{"compound": "ThMn2Si2", "space_group": "I4/mmm", "method": "DFT (r2SCAN)", "electric field gradient Vzz at Th [×10²¹ V/m²]": -0.37, "Th-site field-gradient asymmetry parameter": 0.00, "magnitude of the Th quadrupole coupling constant [MHz]": 27.5, "highest-frequency Th NQR line [MHz]": 8.25, "electric field gradient Vzz at Mn [×10²¹ V/m²]": -1.98, "Mn-site field-gradient asymmetry parameter": 0.00}
{"compound": "Li2CeP2", "space_group": "P-3m1", "method": "r²SCAN+rVV10", "atomic volume [Å³/atom]": 19.7}
{"compound": "Ni9ZnSi2", "space_group": "P4/mmm", "method": "DFT (r2SCAN)", "computed band gap [eV]": 0.00}
{"compound": "Li2MgUTe4", "space_group": "P2/m", "method": "r²SCAN+rVV10", "atomic volume [Å³/atom]": 27.5}
{"compound": "Pb2(SeO4)F2", "space_group": "C2/c", "method": "DFT (r2SCAN)", "Fröhlich polaron constant α of conduction electrons": 5.33, "electron polaron binding energy [meV]": 205, "Fröhlich α (holes)": 6.30, "effective LO phonon energy ħω_LO [meV]": 35}
{"compound": "RhTh2Br2", "space_group": "R-3m", "method": "HSE06+D3", "computed band gap [eV]": 0.00}
{"compound": "defect stannite ZnGa2Se4", "space_group": "I-42m", "method": "DFT (r2SCAN)", "remark": "without LO-TO splitting", "maximum zone-center phonon frequency (no LO-TO splitting) [cm-1]": 272, "measured": "ZnGa2Se4 (alloy, I-42m): highest zone-centre phonon = 260.4 cm⁻¹ (room-temperature Raman)"}
{"compound": "C28H32CdN2O4P2S4", "space_group": "P-1", "method": "r²SCAN+rVV10", "H–C nearest-neighbor distance [Å]": 1.08, "N–C nearest-neighbor distance [Å]": 1.33, "C–O nearest-neighbor distance [Å]": 1.35, "shortest C–C bond length [Å]": 1.38, "P–O nearest-neighbor distance [Å]": 1.61, "P–S nearest-neighbor distance [Å]": 2.00}
{"compound": "Ti3Po2O10", "space_group": "Pbcn", "method": "hybrid DFT (HSE06)", "computed band gap [eV]": 3.85}
{"compound": "CsZnBiBr6", "space_group": "P312", "system": "on the lattice of CsCdBiBr6", "method": "SOGGA", "softest optical mode frequency at q = 0 (negative if unstable) [cm-1]": 25.71, "direction-averaged optical dielectric constant": 3.527, "static refractive index n(0) averaged over directions": 1.878, "birefringence (ne − no)": -0.278}
{"compound": "MnPd3Zn4", "space_group": "P4/mmm", "method": "DFT (r2SCAN)", "Pd–Zn nearest-neighbor distance [Å]": 2.61, "Mn–Zn nearest-neighbor distance [Å]": 2.66}
{"compound": "LiBaNb2O6F", "space_group": "I-4m2", "method": "DFT (r2SCAN)", "computed Eg (direct) [eV]": 3.14}
{"compound": "AsSBr", "space_group": "P21/m", "system": "two-dimensional crystal, 2 layers", "method": "HSE06+D3", "cleavage energy [J m⁻²]": 0.18}
{"compound": "Ca2SmIr", "space_group": "Cmcm", "method": "HSE03", "computed band gap [eV]": 0.00}
{"compound": "Nb3MoAl2C2", "space_group": "P3m1", "method": "PET-OMat-S (machine-learned potential)", "formation energy [eV/atom]": -0.45}
{"compound": "ordered ZnS0.8Te0.2", "space_group": "I-4", "method": "DFT (PBEsol)", "computed Eg (direct) [eV]": 1.780}
{"compound": "ZrSb2 (zirconium diantimonide)", "space_group": "Pnnm", "method": "DFT (r2SCAN)", "ε2^inter(0.5 eV)": 42, "ε2^inter(0.75 eV)": 39, "ε2^inter(1 eV)": 37, "ε2^inter(1.25 eV)": 33, "ε2^inter(1.5 eV)": 25, "ε2^inter(2 eV)": 23}
{"compound": "HfPd8", "space_group": "I4/mmm", "method": "DFT (LDA)", "atomic volume [Å³/atom]": 14.6}
{"compound": "Ba2RuH6", "space_group": "Fm-3m", "method": "DFT (PBEsol)", "remark": "without LO-TO splitting", "maximum zone-center phonon frequency (no LO-TO splitting) [cm-1]": 1735}
{"compound": "MgGeF6 (magnesium hexafluorogermanate)", "space_group": "P312", "method": "r²SCAN + SOC", "spin splitting of the valence band [meV]": 0.00, "energy separation of the spin-split conduction bands [meV]": 0.00}
{"compound": "DyMn12", "space_group": "I-4m2", "method": "DFT (r2SCAN)", "Dy 5d partial density of states at the Fermi level per eV per Dy atom": 0.53, "Mn 3d partial density of states at the Fermi level per eV per Mn atom": 0.27}
{"compound": "V3MnAl2", "space_group": "P4mm", "method": "DFT (r2SCAN)", "ε2^inter(3 eV)": 22, "ε2^inter(5 eV)": 8.3}
{"compound": "NaMnP", "space_group": "P4/nmm", "method": "r²SCAN + SOC", "magnetic anisotropy constant K [MJ/m³]": 0.42, "E_MAE [meV per magnetic atom]": 0.15}
{"compound": "Mn5Ga2Si", "space_group": "I4/mmm", "method": "DFT (r2SCAN)", "formation energy [eV/atom]": -0.21}
{"compound": "PdBr4Cl", "space_group": "P-1", "method": "r²SCAN+rVV10", "energy separation to the next valence band of the same spin [eV]": 0.00}
{"compound": "BiSbS3", "space_group": "Pnma", "method": "r²SCAN + SOC", "remark": "The undoped crystal's own electrons and holes change the coefficient by 10 μV/K or more up to 10¹⁸ per cm³ at 900 K, and the second set's often at heavier doping and lower temperature too. Those values hang on the gap, and on giving electrons and holes the same relaxation time. r2SCAN usually makes a gap too narrow. HSE06 gives these bands a gap of 1.39 eV", "Seebeck coefficient along a at zero doping and T = 600 K [uV/K]": -523, "Seebeck coefficient along a at zero doping and T = 900 K [uV/K]": -342, "b-axis Seebeck coefficient αb (undoped, T = 600 K) [uV/K]": -636, "b-axis Seebeck coefficient αb (undoped, T = 900 K) [uV/K]": -434}
{"compound": "ordered In0.25Ga0.5Al0.25Sb", "space_group": "P-42m", "system": "(102) surface plane", "method": "r²SCAN+rVV10", "surface energy γ [J m⁻²]": 0.76}
{"compound": "B19 WIr", "space_group": "Pmma", "method": "DFT (r2SCAN)", "formation energy [eV/atom]": -0.30}
{"compound": "Rb3UNp3S8", "space_group": "R-3m", "method": "r²SCAN+rVV10", "average net Bader charge per Rb atom [e]": 0.81, "average net Bader charge per U atom [e]": 2.08, "average net Bader charge per Np atom [e]": 1.90, "average net Bader charge per S atom [e]": -1.28}
{"compound": "Ca2AgGaN", "space_group": "P21/m", "method": "DFT (r2SCAN)", "ρ × λ (worst axis) [×10⁻¹⁶ Ω m²]": 49.8}
{"compound": "BaCrCoP2", "space_group": "I-4m2", "method": "DFT (r2SCAN)", "magnitude of the Cr quadrupole coupling constant [MHz]": 10.6, "highest-frequency Cr NQR line [MHz]": 5.28, "electric field gradient Vzz at Co [×10²¹ V/m²]": 0.19, "Co-site field-gradient asymmetry parameter": 0.00, "magnitude of the Co quadrupole coupling constant [MHz]": 1.90, "highest-frequency Co NQR line [MHz]": 0.408}
{"compound": "AgBa2Fe2N3", "space_group": "Cc", "method": "MACE-MPA-0 (machine-learned potential)", "softest optical mode frequency at q = 0 (negative if unstable) [cm-1]": 58.03}